First-principles data

formula, space group, system, functional, remark, volume [Å³/atom], expt.
thallium arsenic selenide, R3m, uniaxial strain ∥ [1-100]: +1.5%, rev-vdW-DF2, -, 30.0, unstrained Tl3AsSe3 (R3m): volume 28.50 Å³/atom (diffraction)
YRhBC, P4/nmm, -, r²SCAN, -, 13.2, -
BeCu2GeSe4, I-4, -, r2SCAN+D3(BJ), -, 19.9, -
Cu2ZnGeTe3S, Cm, -, HSE06, -, 25.1, -
CdAl4P4S, Cm, -, r²SCAN, -, 21.3, -
Sc6CuSb2, P-62m, -, r²SCAN, -, 22.4, -
Hf2TiSe6, C2/m, -, r2SCAN+D3(BJ), -, 24.2, -
BaCd2, P6/mmm, -, MS-B86bl, doubtful: it relaxed to a cell whose proportions differ from the given one's by over 8%, 34.4, -
ferberite (FeWO4), P2/c, +0.75% biaxial strain in the (001) plane, MACE-MPA-0 (machine-learned potential), -, 12.2, unstrained FeWO4 (P2/c): volume 11.25 Å³/atom (diffraction)
ordered Hg0.2Mg0.8S, I-4, -, PBEsol+D3, -, 22.5, -
Mg2HgSSe2, P3m1, -, r2SCAN+SOC, -, 26.0, -
Ti3VC4, R-3m, -, r²SCAN, -, 9.8, -
SrCdH4F8, F222, -, HSE06, -, 11.6, -
CaLa, P-3m1, -, r²SCAN, -, 41.1, -
Ba5PbI4, I4/m, -, r2SCAN+rVV10, -, 43.3, -
Zn2AuAlS4, I-42m, -, HSE06, -, 20.4, -
CrVO2Cl2, Pmm2, -, r2SCAN+U+rVV10, -, 16.1, -
BiVCl6, R-3, uniaxial strain ∥ [0001]: -1%, SevenNet-0 (machine-learned potential), -, 26.9, -
Mn5Ga, Cmmm, -, r²SCAN, -, 14.7, -
Mn2OF3, C2/m, -, r2SCAN+U, -, 12.1, -
Sc4FeCoSi2Ge2, Cm, -, LDA, -, 15.6, -
Y6WO12, R-3, -, vdW-DF2, -, 14.4, volume 13.45 Å³/atom (diffraction)
CaLaAsTe, R3m, -, r2SCAN+rVV10, -, 30.8, -
TiTcPdAl, F-43m, -, r²SCAN, -, 14.4, -